DFT results

Task: estimate the r2SCAN meta-GGA result for Mg₂Pt (space group No. 140).
Answer: rms thermal displacement of Mg atoms parallel to c at 298 K 0.100 angstrom, rms thermal displacement of Mg atoms normal to the c axis at 298 K 0.104 angstrom, rms thermal displacement of Pt atoms parallel to c at 298 K 0.076 angstrom and rms thermal displacement of Pt atoms normal to the c axis at 298 K 0.085 angstrom

Q: What does r2SCAN meta-GGA give for Ti₆WFe₅ (space group No. 71)?
A: The minimum Ti–Fe interatomic distance is 2.58 angstrom and the minimum Ti–W interatomic distance is 2.66 angstrom.

Task: estimate the DFT-LDA result for Sr4SeTe3 (space group Cmmm).
Answer: theoretical direct band gap 1.403 eV

Q: What does r2SCAN meta-GGA give for Ag₂CuSnS₄ (space group No. 82) (remark: metallic, and in good metals electrons carry most of the heat)?
A: The κ_el at 300 K from the Wiedemann–Franz relation is 13 W/(m K), the bulk modulus divided by modulus of rigidity is 4.07, the v_l is 4.20 km s⁻¹, the shear wave velocity is 1.81 km s⁻¹, the Debye-averaged speed of sound is 2.04 km s⁻¹, the characteristic Debye temperature Θ is 217 K and the minimum lattice thermal conductivity κ_min is 0.55 W/(m K).

Q: What does HSE06 hybrid DFT give for CuInSnTeSe₃ (space group No. 1)?
A: The theoretical direct band gap is 1.243 eV.

Q: What does r2SCAN meta-GGA give for Zr3C2Cl2 (space group P63/mmc)?
A: The mean atomic volume is 17.3 A^3/atom.

In the lab, unstrained MoB2 (P6/mmm) shows a volume of 8.14 Å³/atom (diffraction).
Task: estimate the DFT (PBEsol) result for α-MoB2 (space group P6/mmm) (-3% biaxial strain in the (11-20) plane).
Answer: mean atomic volume 8.3 A^3/atom

Q: What does r2SCAN+rVV10 give for NaCuScTe₃ (space group No. 11)?
A: The average QTAIM atomic volume of Na is 10.3 Å³, the average QTAIM atomic volume of Cu is 14.7 Å³, the average QTAIM atomic volume of Sc is 11.5 Å³ and the average QTAIM atomic volume of Te is 42.3 Å³.

Q: What does r2SCAN+rVV10 give for TlPuSn₂Br₈ (space group No. 10)?
A: The hole mass 5° off [101] is 22 m_0.

In the lab, unstrained KNbO3 (Amm2) shows an electronic permittivity of 4.69 and a refractive index of 2.3. In the lab, unstrained KNbO3 (orthorhombic, Amm2) shows a size of the birefringence of 0.1789 (single crystal, at 532 nm).
Task: estimate the DFT-LDA result for KNbO3 (space group P4mm) (+2% uniaxial strain along [001]).
Answer: lowest zone-center optical phonon frequency (negative if imaginary) 64.45 cm^-1, relative permittivity ε_r (electronic contribution, averaged over directions) 5.723, long-wavelength index of refraction (isotropic average) 2.392 and signed birefringence (n_ε − n_ω) -0.221

Q: What does HSE06 hybrid DFT give for NiCu₃ (space group No. 221)?
A: The lowest zone-center optical phonon frequency (negative if imaginary) is 169.6 cm^-1.

Q: What does r2SCAN meta-GGA give for Ca3ScAg4 (space group P4/mmm)?
A: The maximum ρλ over the transport axes is 11.7 ×10⁻¹⁶ Ω m².

Task: estimate the r2SCAN meta-GGA result for Mn2P3 (space group C2/m).
Answer: plasma frequency 1.03 eV, root mean square (RMS) electron velocity on the Fermi surface 1.65 ×10⁵ m/s, ρ_0λ product 86.4 ×10⁻¹⁶ Ω m², lowest free-carrier plasma energy 0.89 eV, largest principal plasma frequency 1.15 eV and ρλ product along the best axis 69.2 ×10⁻¹⁶ Ω m²

Q: What does r2SCAN meta-GGA give for ordered Al₀.₂₅In₀.₅Ga₀.₂₅N (space group No. 82)?
A: The a is 4.743 angstrom, the c lattice constant is 9.278 angstrom, the theoretical density is 6.084 g/cm3 and the average nearest-neighbour interatomic distance is 1.971 angstrom.

Q: What does r2SCAN meta-GGA give for Y3Cu11Si4 (space group P63/mmc)?
A: The maximum ρλ over the transport axes is 41.2 ×10⁻¹⁶ Ω m².

Task: estimate the HISS result for BaAu₂P₄ (space group No. 70).
Answer: theoretical band gap E_g 0.85 eV

Q: What does rev-vdW-DF2 give for Rh₃CuAl₄ (space group No. 123)?
A: The mean atomic volume is 13.3 A^3/atom.

Q: What does r2SCAN meta-GGA give for ordered Sc₀.₂Al₀.₄Ga₀.₄N (space group No. 160) (remark: without LO-TO splitting)?
A: The maximum zone-center phonon frequency (no LO-TO splitting) is 802 cm^-1.

Q: What does r2SCAN meta-GGA give for TbRhGe₂ (space group No. 71)?
A: The minimum Rh–Ge interatomic distance is 2.44 angstrom, the Ge–Ge nearest-neighbor distance is 2.46 angstrom, the minimum Tb–Ge interatomic distance is 2.96 angstrom and the minimum Tb–Rh interatomic distance is 3.17 angstrom.

Q: What does DD-r2SCANH with spin-orbit coupling give for CuZn₂GaTe₄ (space group No. 121)?
A: The DD-r2SCANH minimum direct gap minus fundamental gap is 0.00 eV.

Task: estimate the r2SCAN+U result for Ni6FeO7 (space group C2).
Answer: theoretical density 6.61 g/cm3 and energy relative to the most stable decomposition products 34 meV atom⁻¹

Task: estimate the r2SCAN+D3(BJ) result for HfSnS₄ (space group No. 156) (under uniaxial strain of +3% in the [11̄00] direction).
Answer: elastic strain energy 8.222 meV atom⁻¹ and uniaxial stress σ (positive in tension) 3.798 GPa

Q: What does r2SCAN+rVV10 give for LaS (space group No. 194)?
A: The net magnetization is 0.00 μB/atom.

Task: estimate the r2SCAN+rVV10 result for the (001) face of Sn₅Te₆ (space group No. 12) (terminated by half a layer of Sn, with 3 Te beneath).
Answer: perpendicular relaxation of the outermost tin atoms away from the slab's central plane -0.23 angstrom